## Mo3STe5 (space group P3m1)
r2SCAN+rVV10 results
V/N: 24.4 Å³/atom

## BaSrMgP2 (barium strontium magnesium phosphide) (space group Cmc2_1, orthorhombic)
r2SCAN+rVV10 results
V/N: 28.2 Å³/atom

## α-tin (space group Fd-3m, cubic)
GGA-PBEsol results
V/N: 34.7 Å³/atom
experimental value: volume = 34.19 Å³/atom (diffraction)

## C7H7ClCoN2O4 (space group C2/c, monoclinic)
r2SCAN+rVV10 results
V/N: 10.1 Å³/atom
experimental value: volume = 10.48 Å³/atom (295 K, diffraction)

## K2Tl2Se2S (space group C2/m)
r2SCAN+rVV10 results
V/N: 31.9 Å³/atom

## Mn2FeCo3Si6 (manganese iron cobalt silicide) (space group C2/m, monoclinic)
PET-OMat-S (machine-learned potential) results
V/N: 10.7 Å³/atom

## Cd2Cu4SiGeS8 (space group Pm, monoclinic)
GGA-PBEsol results
V/N: 19.0 Å³/atom

## RuCaBO5 (space group C2/c, monoclinic)
r²SCAN results
V/N: 10.4 Å³/atom

## TiCr3Te8 (titanium chromium telluride) (space group R-3m, rhombohedral)
rev-vdW-DF2 results
V/N: 26.2 Å³/atom

## MgV2P2O8 (space group C2/c, monoclinic)
r2SCAN+U results
V/N: 11.3 Å³/atom

## Hf-Ti-Nb-Zn compound HfTiNbZn (space group P4mm, tetragonal)
SevenNet-l3i5 (machine-learned potential) results
V/N: 18.1 Å³/atom

## ZrHfGe2O8 (space group I-4m2, tetragonal)
r2SCAN+D3(BJ) results
V/N: 11.6 Å³/atom

## Be2HgZn2Se5 (space group R3m), -1.5% uniaxial strain along [11-20]
PET-OMat-S (machine-learned potential) results
V/N: 22.2 Å³/atom

## delafossite palladium cobaltate (space group R-3m, rhombohedral)
DFT-LDA results
V/N: 9.8 Å³/atom

## InGaNSb (space group P3m1), at 6 GPa
MACE-MPA-0 (machine-learned potential) results
V/N: 19.0 Å³/atom

## YZnSb (yttrium zinc antimonide) (space group P6_3/mmc, hexagonal)
GGA-PBEsol results
V/N: 22.3 Å³/atom